Simulation summary

Nb5Al4 (space group P6_3/mcm) by r2SCAN → shear modulus 75.7 GPa, Young's modulus 196 GPa, Poisson ratio 0.29, density 6.24 g/cm³, hydrostatic bulk modulus 158 GPa, universal anisotropy index 0.89
Ba2SnTe4 (space group P2_1) by r²SCAN+rVV10 → shear modulus 12 GPa, Young's modulus 31 GPa
Zr2Co (space group I4/mcm) by r2SCAN → shear modulus 29 GPa, Young's modulus 81 GPa
MnCr2RuO8 (space group Cmmm) by r²SCAN+U → shear modulus 112 GPa, Young's modulus 288 GPa, Poisson ratio 0.29, density 5.49 g/cm³, hydrostatic bulk modulus 227 GPa, universal anisotropy index 2.2
Cd3Ti2O7 (space group Cmc2_1) by r2SCAN → shear modulus 62 GPa, Young's modulus 165 GPa
MoPdPt6 (space group P4/mmm) by r2SCAN → shear modulus 93.3 GPa, Young's modulus 250 GPa, Poisson ratio 0.34, density 18.8 g/cm³, hydrostatic bulk modulus 265 GPa, universal anisotropy index 0.33
defect chalcopyrite CdGa2S4 (space group I-4) by r2SCAN → shear modulus 23.2 GPa, Young's modulus 59.2 GPa, Poisson ratio 0.27, density 3.95 g/cm³, hydrostatic bulk modulus 43.5 GPa, universal anisotropy index 1.2; vs experimental value: density = 4.03 g/cm³ (defect chalcopyrite)
Li2TaNbO6 (space group P4mm) by r2SCAN → shear modulus 68.5 GPa, Young's modulus 176 GPa, Poisson ratio 0.28, density 5.13 g/cm³, hydrostatic bulk modulus 130 GPa, universal anisotropy index 1.3
PtGaAl (space group F-43m) by r2SCAN → shear modulus 32 GPa, Young's modulus 90 GPa
Ti2CN (space group Imma) by PBEsol → shear modulus 211 GPa, Young's modulus 507 GPa; vs experimental value: Ti2CN (alloy, Fm-3m): Young's modulus = 430 GPa (sound velocity)
LaRu2Al2B (space group P4/mmm) by r2SCAN → shear modulus 98.9 GPa, Young's modulus 240 GPa, Poisson ratio 0.21, density 6.68 g/cm³, hydrostatic bulk modulus 135 GPa, universal anisotropy index 0.29
Zr6Ge2B (space group P-62m) by r2SCAN → shear modulus 82.7 GPa, Young's modulus 205 GPa, Poisson ratio 0.24, density 6.80 g/cm³, hydrostatic bulk modulus 130 GPa, universal anisotropy index 0.05
Au2InGaO6 (space group C2/c) by r2SCAN → shear modulus 60.3 GPa, Young's modulus 161 GPa, Poisson ratio 0.33, density 9.40 g/cm³, hydrostatic bulk modulus 144 GPa, universal anisotropy index 3.6
La2Pd2O7 (space group Fd-3m) by r2SCAN → shear modulus 77.7 GPa, Young's modulus 203 GPa, Poisson ratio 0.31, density 6.90 g/cm³, hydrostatic bulk modulus 178 GPa, universal anisotropy index 0.20
La4ZnTe3 (space group Cmmm) by r²SCAN+rVV10 → shear modulus 26.9 GPa, Young's modulus 69.4 GPa, Poisson ratio 0.29, density 6.31 g/cm³, hydrostatic bulk modulus 55.5 GPa, universal anisotropy index 2.8
PdBi (space group P6_3/mmc) by r2SCAN → shear modulus 26 GPa, Young's modulus 72 GPa
YPdPt6Al4 (space group P-6m2) by r2SCAN → shear modulus 60 GPa, Young's modulus 162 GPa
LaTaIr2Al (space group I-4m2) by r2SCAN → shear modulus 19.4 GPa, Young's modulus 55.9 GPa, Poisson ratio 0.44, density 12.2 g/cm³, hydrostatic bulk modulus 156 GPa, universal anisotropy index 0.75
SrSb2O6 (space group P63/mcm) by r2SCAN → shear modulus 45.4 GPa, Young's modulus 119 GPa, Poisson ratio 0.31, density 5.40 g/cm³, hydrostatic bulk modulus 93.4 GPa, universal anisotropy index 0.91
Ag5Al3 (space group C2/m) by r2SCAN → shear modulus 32.9 GPa, Young's modulus 89.4 GPa, Poisson ratio 0.36, density 7.82 g/cm³, hydrostatic bulk modulus 106 GPa, universal anisotropy index 2.4
Y12Co5Al (space group Immm) by r2SCAN → shear modulus 31.4 GPa, Young's modulus 79.3 GPa, Poisson ratio 0.26, density 5.19 g/cm³, hydrostatic bulk modulus 55.4 GPa, universal anisotropy index 0.06
Ag2ZrIn (space group Fm-3m) by r2SCAN → shear modulus 28.7 GPa, Young's modulus 79.4 GPa, Poisson ratio 0.38, density 9.08 g/cm³, hydrostatic bulk modulus 115 GPa, universal anisotropy index 9.7
CuAlAs4 (space group P4_1) by r2SCAN → shear modulus 38 GPa, Young's modulus 96 GPa
Y2MnAl3 (space group R-3m) by r2SCAN → shear modulus 61.1 GPa, Young's modulus 146 GPa, Poisson ratio 0.19, density 4.32 g/cm³, hydrostatic bulk modulus 79.0 GPa, universal anisotropy index 0.01
AcTiO3 (space group Pm-3m) by r2SCAN → shear modulus 78 GPa, Young's modulus 205 GPa
CaPd2Sb2 (space group P4/nmm) by r2SCAN → shear modulus 12.5 GPa, Young's modulus 35.8 GPa, Poisson ratio 0.43, density 7.29 g/cm³, hydrostatic bulk modulus 84.9 GPa, universal anisotropy index 0.71
Pd8Cu2Ge (space group C2/m) by r2SCAN → shear modulus 41.0 GPa, Young's modulus 114 GPa, Poisson ratio 0.39, density 11.1 g/cm³, hydrostatic bulk modulus 170 GPa, universal anisotropy index 2.8
Sc3IrO (space group R-3c) by r2SCAN → shear modulus 50.5 GPa, Young's modulus 135 GPa, Poisson ratio 0.33, density 7.08 g/cm³, hydrostatic bulk modulus 133 GPa, universal anisotropy index 0.68
La2Pt6Sb (space group C2/m) by r2SCAN → shear modulus 44.0 GPa, Young's modulus 120 GPa, Poisson ratio 0.37, density 14.4 g/cm³, hydrostatic bulk modulus 149 GPa, universal anisotropy index 0.32
SrIrZn2Ga (space group P4/mmm) by r2SCAN → shear modulus 26.1 GPa, Young's modulus 71.0 GPa, Poisson ratio 0.36, density 7.19 g/cm³, hydrostatic bulk modulus 83.5 GPa, universal anisotropy index 54
BaZn(SeO4)2 (space group R-3) by r2SCAN → shear modulus 29.8 GPa, Young's modulus 75.6 GPa, Poisson ratio 0.27, density 4.91 g/cm³, hydrostatic bulk modulus 51.6 GPa, universal anisotropy index 0.79
HfTi2N2 (space group Immm) by r2SCAN → shear modulus 141 GPa, Young's modulus 347 GPa, Poisson ratio 0.23, density 8.16 g/cm³, hydrostatic bulk modulus 211 GPa, universal anisotropy index 0.20